HfZrFeCu [F-43m] by r2SCAN meta-GGA -> states at the Fermi level per eV per atom of its element (Hf 5d) 0.73, states at the Fermi level per eV per atom of its element (Zr 4d) 0.72, states at the Fermi level per eV per atom of its element (Fe 3d) 0.58, states at the Fermi level per eV per atom of its element (Cu 3d) 0.17
Sc6RhZn5 [Cmmm, no. 65] by r2SCAN meta-GGA -> plasma frequency 3.41 eV, rms Fermi velocity 3.68 ×10⁵ m/s, resistivity times mean free path 16.3 ×10⁻¹⁶ Ω m², lowest plasma frequency 3.03 eV, highest plasma frequency 3.79 eV, resistivity times mean free path along best axis 13.5 ×10⁻¹⁶ Ω m²
Nb2SbO7F [Cmmm] by HSE06 hybrid DFT -> calculated band gap 3.2 eV
Rb2CrBr6 [Fm-3m, no. 225] by HSE06 hybrid DFT -> calculated band gap 0.0 eV
As2TeSe2 [R3m, no. 160] by r2SCAN+rVV10 -> field gradient Vzz (Te) -4.51 ×10²¹ V/m², field gradient's asymmetry (Te) 0.00
WO3N2H4 [P3_221, no. 154] by r2SCAN+U+rVV10 -> hole mass (in the ab plane) 2.3 m_e, hole mass (along c) 3.0 m_e
Sm3IrO7 [Pm, no. 6] by r2SCAN meta-GGA -> sizes of spin moments without 4f moments (with spin-orbit coupling, Ir) 0.70 μB, net spin moment without 4f moments (with spin-orbit coupling) 0.07 μB per formula unit
CsSnCl2Br [Cm] by SOGGA -> lowest optical phonon at the zone centre (negative if imaginary) 36.16 cm⁻¹
CsAu (cesium auride) [Fm-3m, no. 225] by r2SCAN meta-GGA -> volume 48 Å³ per atom; vs lab value: CsAu (Pm-3m): volume 38.60 Å³/atom (293 K, diffraction)
CrSnSeF2 [P4/mmm] by r2SCAN meta-GGA -> shear modulus 30.9 GPa, Young's modulus 79.9 GPa, Poisson ratio 0.30, density 5.27 g/cm³, hydrostatic bulk modulus 55.6 GPa, universal anisotropy index 2.9
ZrSnS4 [I-4, no. 82] by DFT (PBEsol) -> formation energy -0.7 eV per atom
CdSO3 [P21/c] by r2SCAN meta-GGA -> electron mass (at 5° from [10−1]) 0.70 m_e, electron mass (along b) 0.94 m_e, electron mass (at 25° from the normal to the bc plane) 1.2 m_e
AlCr2VO6 [R3, no. 146], at 600 K by r2SCAN+U -> frequency below which heat is carried (50%) 117 cm-1, frequency below which heat is carried (90%) 265 cm-1
TlNdSe2 [R-3m, no. 166], (0001) facet by r2SCAN+rVV10 (remark: 4f levels left out) -> surface ionization energy 4.3 eV
NaEuBO3 [C2/m, no. 12] by r2SCAN meta-GGA -> energy above hull 0.0 meV/atom, cohesive energy 5.71 eV/atom, density 5.36 g/cm³
Sr3NiInO6 [P2_1/c, no. 14] by r2SCAN+U -> electron effective mass 6.10 electron masses
GaSe (gallium selenide) [P-6m2, no. 187], Ga vacancy (V_Ga), site 2g at 0 0 0.08 by r2SCAN+rVV10 with HSE06 band edges (remark: further charges may be stable) -> transition level above valence band (0/-1) 0.06 eV, transition level below conduction band (0/-1) 1.78 eV, transition level above valence band (-1/-2) 1.60 eV, transition level below conduction band (-1/-2) 0.24 eV, transition level above valence band (-2/-3) 1.67 eV, transition level below conduction band (-2/-3) 0.17 eV
junction between InxGa1−xP (x = 0.5) and In0.125Al0.125Ga0.75As0.125P0.875 on a (001) GaAs substrate by HSE06 with spin–orbit coupling -> electron barrier from the first layer into the second -0.00916 eV, hole barrier from the first layer into the second -0.114 eV, calculated first layer's gap 1.94 eV, calculated second layer's gap 1.82 eV
Ni3Pt13 [Amm2, no. 38] by r2SCAN meta-GGA -> volume 15 Å³ per atom
HfTa2Mo [P4/mmm, no. 123], on the lattice of TiTa2Mo by DFT (PBEsol) -> phonon-limited resistivity at 300 K 19 μΩ cm
Ag2Ga2Se3Te [C2, no. 5] by HSE06 hybrid DFT -> lowest optical phonon at the zone centre (negative if imaginary) 30.66 cm⁻¹
BaSrCa2P2O [I4mm, no. 107], +1% uniaxial strain along [001] by r2SCAN meta-GGA -> volume 25 Å³ per atom
PdF4 (palladium tetrafluoride) [Fdd2, no. 43], +2.4% biaxial strain in the (001) plane by r2SCAN meta-GGA (remark: doubtful) -> static dielectric constant 5
NaNbS2 [P6_3/mmc, no. 194] by HSE06 hybrid DFT -> electronic permittivity 10.5, refractive index 3.23, birefringence 1.371, reflectance below the gap 0.278, electronic polarisability 13.0 Å³ per formula unit